{"formula": "zinc-blende CdTe", "sg": "F-43m", "case": "at 8 GPa", "xc": "GGA-PBEsol", "lattice constant a [Å]": 6.182, "density [g/cm³]": 6.748, "mean distance to the nearest neighbour [Å]": 2.677, "shortest distance from Cd to its first shell of neighbours [Å]": 2.677, "longest distance from Cd to its first shell of neighbours [Å]": 2.677, "change in volume [%]": -12.77, "lab value": "CdTe (F-43m) at ambient pressure: density = 5.85 g/cm³ (polycrystal, hot-pressed); CdTe (zinc blende, F-43m) at ambient pressure: a = 6.482 Å"}
{"formula": "GaCsS2-mC16", "sg": "C2/c, #15", "xc": "vdW-DF3-opt2", "formation energy [eV/atom]": -1.1}
{"formula": "orthorhombic zinc manganese vanadium oxide (ZnMnVO4)", "sg": "Imma, #74", "xc": "r²SCAN+U", "density [g/cm³]": 5.12}
{"formula": "hexagonal La2O2S", "case": "under an applied pressure of 6 GPa", "xc": "GGA-PBEsol", "lowest optical phonon at the zone centre (negative if imaginary) [cm⁻¹]": 113.2, "mean lattice thermal conductivity at 300 K [W/(m K)]": 18.35, "lattice thermal conductivity across the c axis at 300 K [W/(m K)]": 19.91, "lattice thermal conductivity along the c axis at 300 K [W/(m K)]": 15.23, "mean lattice thermal conductivity at 300 K with a single isotope of each element [W/(m K)]": 18.38, "lab value": "La2O2S (hexagonal, P-3m1) at ambient pressure: thermal conductivity = 0.05 W/(cm K) (single crystal)"}
{"formula": "Na4Br3F", "sg": "Pm-3m", "xc": "GGA-PBEsol", "mean electronic relative permittivity": 2.667, "long-wavelength refractive index (mean over directions)": 1.633, "birefringence (extraordinary less ordinary index)": 0.000}
{"formula": "powellite (MoCaO4)", "xc": "HSE", "calculated band gap [eV]": 4.9, "lab value": "band gap = 3.87 eV (powder, optical band gap)"}
{"formula": "Ra2SrCl6", "sg": "Immm", "xc": "r²SCAN+rVV10", "volume [Å³/atom]": 32}
{"formula": "monoclinic TaSbAs", "sg": "C2/m, #12", "xc": "r²SCAN", "formation energy [eV/atom]": -0.3}